Computed values

Calculations on tetragonal NbW2 [I4/mmm] with PET-OMAD-S (machine-learned potential) yield a S at 298.15 K of 97.44 J/(mol K).

Calculations on rock-salt rubidium fluoride (RbF) [Fm-3m] with DFT (PBEsol) yield a directionally averaged linear coefficient of thermal expansion (CTE) at 300 K of 33.52 ppm/K, a Grüneisen γ(300 K) of 1.639, a Cp at 300 K of 50.46 J/(mol K) and a S at 298.15 K of 80.34 J/(mol K). Measurements on it find a linear thermal expansion coefficient of 27 10⁻⁶/K (rock-salt), a Grüneisen parameter of 1.4 (NaCl structure, from thermal data), a heat capacity of 50.6 J/(mol K) (298.15 K) and a standard entropy of 18 cal/(mol K) (298 K).

With PBEsol, quasi-harmonic to first order, at constant pressure, with the electrons' part, if any, we obtain for cubic LuNiCu4 [F-43m] a heat capacity at constant pressure at 300 K by PBEsol of 149.4 J/(mol K).

Calculations on orthorhombic lutetium oxyhydroxide (LuO(OH)) [Pca2_1] with PBEsol, harmonic, at constant volume yield a vibrational heat capacity at 298 K from PBEsol harmonic phonon calculations of 68.8 J/(mol K).

With PBEsol, quasi-harmonic to first order, at constant pressure, we obtain for hexagonal strontium chromate (SrCrO4) [P6_222] a heat capacity at constant pressure at 300 K by PBEsol of 112.8 J/(mol K).

Calculations on B2 ScPt with DFT (PBEsol) yield a directionally averaged linear coefficient of thermal expansion (CTE) at 300 K of 14.55 ppm/K, a Grüneisen γ(300 K) of 2.836, a Cp at 300 K of 50.36 J/(mol K) and a S at 298.15 K of 87.10 J/(mol K).

With a learned potential, harmonic, at constant volume, on a structure that the potential relaxed and DFT didn't, we obtain for hexagonal LiBaSb [P6_3/mmc] (element: Sb) a harmonic heat capacity at 298 K by a learned potential of 70.2 J/(mol K).

With PBEsol, quasi-harmonic to first order, at constant pressure, we obtain for rhombohedral Zr2CN [R-3m] a heat capacity at constant pressure at 300 K by PBEsol of 78.4 J/(mol K).

Calculations on rock-salt potassium bromide (KBr) with DFT (PBEsol) yield a directionally averaged linear coefficient of thermal expansion (CTE) at 300 K of 39.66 ppm/K, a Grüneisen γ(300 K) of 1.596, a Cp at 300 K of 51.84 J/(mol K) and a S at 298.15 K of 96.28 J/(mol K). Measurements on it find a linear thermal expansion coefficient of 39.2 10⁻⁶/K (295 K, compiled room-temperature measurements), a Grüneisen parameter of 1.49 (283 K), a heat capacity of 52.3 J/(mol K) (298 K) and a standard entropy of 96.7 J/(mol K) (298.15 K).

With PET-OMAD-S (machine-learned potential), we obtain for tetragonal KLiTe [P4/nmm] a min. optical phonon freq. at Γ (imag. as negative) of 66.65 1/cm, a directionally averaged linear coefficient of thermal expansion (CTE) at 300 K of 34.61 ppm/K, a linear thermal expansivity normal to the c-axis at 300 K of 21.64 ppm/K, a linear thermal expansion coefficient parallel to the c axis at 300 K of 60.54 ppm/K, a Grüneisen γ(300 K) of 1.519 and a Cp at 300 K of 73.89 J/(mol K).

Calculations on B1 cesium fluoride (CsF) with PET-OMAD-S (machine-learned potential) yield a directionally averaged linear coefficient of thermal expansion (CTE) at 300 K of 36.85 ppm/K, a Grüneisen γ(300 K) of 1.819, a Cp at 300 K of 51.58 J/(mol K) and a S at 298.15 K of 94.16 J/(mol K). In the lab, it shows a linear thermal expansion coefficient of 31.7 10⁻⁶/K, a Grüneisen parameter of 1.49 (298.15 K, thermodynamic), a heat capacity of 51.09 J/(mol K) (298 K) and a standard entropy of 92.8 J/(mol K) (298 K).

Calculations on tetragonal CaNdAlO4 [I4mm] with PET-OMat, quasi-harmonic to first order, at constant pressure (on a structure that the potential relaxed and DFT didn't) yield a heat capacity at constant pressure at 300 K by a learned potential of 142.1 J/(mol K).

With PET-OMAD-S (machine-learned potential), we obtain for cubic Ru3OsAl4 [Im-3m] a directionally averaged linear coefficient of thermal expansion (CTE) at 300 K of 7.846 ppm/K, a Grüneisen γ(300 K) of 1.802, a Cp at 300 K of 179.68 J/(mol K) and a S at 298.15 K of 206.88 J/(mol K).

With a learned potential, harmonic, on a structure that the potential relaxed and DFT didn't, we obtain for monoclinic Ga3Al [Cm] a first phononic band gap edge ratio from a machine-learned interatomic potential (upper/lower, 1 when there is no gap) of 1.16, an EZP (ML potential) of 28.7 meV per atom and a vibrational entropy at 298 K by a learned potential of 147.6 J/(mol K).

Calculations on hexagonal Zr5CuSb3 [P6_3/mcm] with PET-MAD corrected by r2SCAN, by thermodynamic integration yield a heat of fusion by a potential corrected by DFT of 303.3 kJ/mol, a volume change on melting (DFT-corrected potential) of 9.7 % and a melting temperature of 2002 K.

With DFT (PBEsol), we obtain for half-Heusler MgNiSb [F-43m] a directionally averaged linear coefficient of thermal expansion (CTE) at 300 K of 13.14 ppm/K, a Grüneisen γ(300 K) of 1.695, a Cp at 300 K of 72.33 J/(mol K) and a S at 298.15 K of 94.89 J/(mol K).